Computed values

Crystal, Space group, System, expt., Method, Remark, Result
Sn2CuLiCl6, No. 146, -, -, r2SCAN+rVV10, -, m_h (∥ ab) 7.3 m_e
B2 RuSc, -, -, -, r²SCAN, -, net spin moment 0.00 μ_B/atom
Ag2Pt2La, No. 139, -, -, r²SCAN, -, Re(ε) at 633 nm 4.1; ε″(633 nm) 18
CsCl-type indium monotelluride, -, -, -, r2SCAN+rVV10, -, Re(ε) at 633 nm -0.74; ε″(633 nm) 12
SrGd2O4, Pnma, -, "ordered moment 6.8 μB (for Gd, 1.6 K, powder neutron diffraction)", r²SCAN, -, maximum local magnetic moment 6.85 Bohr magnetons; saturation magnetization 0.00 T; min(E_non-FM) − E_FM -3 meV per magnetic atom
Ni20Zr3B6, No. 225, -, -, r²SCAN, -, interband ε_2 at 0.5 eV 45; interband ε_2 at 0.75 eV 59; interband ε_2 at 1 eV 34; interband ε_2 at 1.25 eV 28; interband ε_2 at 1.5 eV 31; interband ε_2 at 2 eV 23
InNi2S3, No. 164, -, -, r²SCAN, -, n(Ni 3d) per atom summed over filled states 8.6; band center ε_3d − E_F of occupied Ni states -2.76 eV; n(In 5s) per atom summed over filled states 1.4; band center ε_5s − E_F of occupied In states -5.10 eV; n(In 5p) per atom summed over filled states 1.5; n(S 3p) per atom summed over filled states 4.6
KYbC2O6, No. 15, -, -, r²SCAN, -, C46 3.1 GPa
BiPt2Sc2, No. 127, -, -, r²SCAN, -, average volume per atom 19.9 Å^3/atom
KPdF3, Pm-3m, -, -, r2SCAN shifted to the HSE06 gap, -, long-wavelength refractive index 1.86; electronic contribution to the dielectric constant 3.47; real refractive index (589 nm) 1.98; V_d 9.4; optical absorption edge at 1 μm⁻¹ (direct transitions only) 4.04 eV; computed E_onset − E_g 0.44 eV
Zn2PbSrO2S2, No. 156, -, -, r2SCAN+rVV10, -, min. optical phonon freq. at Γ (imag. as negative) 44.32 1/cm
C8H4N2, No. 14, -, -, HSE, -, computed direct band gap 4.11 eV; computed E_g^SOC 4.11 eV
NH4La(SO4)2 (ammonium lanthanum sulfate), No. 11, -, -, r²SCAN, -, computed VBM–CBM gap 5.35 eV
P63/mmc BaNiO3(11-20) on Fm-3m PbS(100), -, -, -, r2SCAN+rVV10, -, ideal work of separation 0.740 J m-2; closest atomic contact across the interface 2.41 Å; interface dipole -0.0833 eV
V3WFe2, Cmmm, -, -, r²SCAN, -, C44 87.0 GPa; C55 85.6 GPa; C66 109 GPa
Fe4SrRbP4, No. 123, -, -, r²SCAN, -, mass density 4.51 g/cm³; E_hull (compound itself excluded from the hull) 20 meV atom⁻¹; cohesive energy E_c 4.10 eV/atom; total density of states (TDOS) at E_F 0.64 per eV per atom
Ga4MgYb, No. 187, n-type conduction, -, HSE06 + spin-orbit coupling, -, Seebeck coefficient α for a doping density of 1e+18/cm³ at 300 K -10 μV/K; Seebeck coefficient α for a doping density of 1e+19/cm³ at 300 K -10 μV/K; Seebeck coefficient α for a doping density of 1e+20/cm³ at 300 K -9 μV/K; Seebeck coefficient α for a doping density of 1e+21/cm³ at 300 K -8 μV/K
NiAlCr4S8, F-43m, -, -, r²SCAN, -, electron effective mass m* 2.10 m_e
Ga3Au2Ba, No. 191, -, -, r²SCAN, -, n(Ga 4p) per atom summed over filled states 2.4; band center ε_4p − E_F of occupied Ga states -3.34 eV
SnTiBa3S7, No. 173, -, -, r2SCAN+rVV10, -, average volume per atom 28.2 Å^3/atom
GeSe2, Fd-3m, temperature: 300, -, HSE, k-mesh untested, "maximum directional lattice thermal conductivity κ_lat at T = 300 K (BTE with HSE06 force constants) 2.26 W/mK; κ_L,avg (300 K, isotopically pure, BTE, HSE06) 2.27 W/mK; κ_lat (a axis, 300 K, HSE06 BTE) 2.26 W/mK; HSE06 phonon thermal conductivity in the b direction at 300 K from Boltzmann transport theory 2.26 W/mK; phonon thermal conductivity along c at 300 K from Boltzmann transport calculations with the HSE06 hybrid functional 2.26 W/mK"
ZrSi2 (zirconium disilicide), No. 63, uniaxial strain ε = +3% along [100], -, HSE, -, min. optical phonon freq. at Γ (imag. as negative) 148.6 1/cm
Lu3NbO7, Pnma, -, -, GGA-PBEsol, doubtful, electron effective mass m* 3.00 m_e
FeCl2, -, "sheet, two layers, turned 180°, Cl over Cl", -, HSEsol, "doubtful: the run may have ended in a false, metastable or unconverged electronic or spin state", highest spin magnetic moment among all atomic sites 3.658 Bohr magnetons
AlHg2CuS4, No. 82, "substitutional Li on the Hg site (Li_Hg), Wyckoff 2c, x = 0, y = 0.5, z = 0.25, in the chemical potential limit that most favors the defect", -, r2SCAN with HSE06 band edges, -, charge-state 0 formation energy (E_F at the VB maximum) 0.84 eV; charge-state -1 formation energy (E_F at the VB maximum) 0.89 eV
Zr3Fe8Ir, R3m, -, -, r²SCAN, -, average volume per atom 14.3 Å^3/atom
Fe2YO6, No. 162, -, -, r2SCAN-L, -, net spin moment 0.56 μ_B/atom
Y2CoPdO6, P21/c, -, -, r2SCAN+U, -, E_f -2.47 eV/atom
TiHf2Mg3N6, No. 12, "(1 0 0) surface plane, 13.2 Å thick", -, MACE-MPA-0 (machine-learned potential), -, surface energy γ 1.17 J m-2
NiZnGeO4, No. 63, -, -, r2SCAN+U, -, Ni NQCC (absolute value) 10.5 MHz; highest nuclear quadrupole resonance frequency of nickel 5.27 MHz; V_zz(Ge) 4.59 ×10²¹ V/m²; η of the EFG at Ge 0.04; Ge NQCC (absolute value) 21.8 MHz; highest nuclear quadrupole resonance frequency of germanium 3.62 MHz
2H-tin(IV) sulfide, -, under biaxial strain of +1.6% in the (10-10) plane, -, DFT-LDA, -, min. optical phonon freq. at Γ (imag. as negative) 192.8 1/cm
SnPtS4, No. 10, T = 600 K, -, r2SCAN+rVV10, -, median mean free path Λ of thermal energy carriers 51 nm; median phonon group velocity (heat-carrying modes) 3.0 km s⁻¹; median lifetime of heat-carrying phonons 13 ps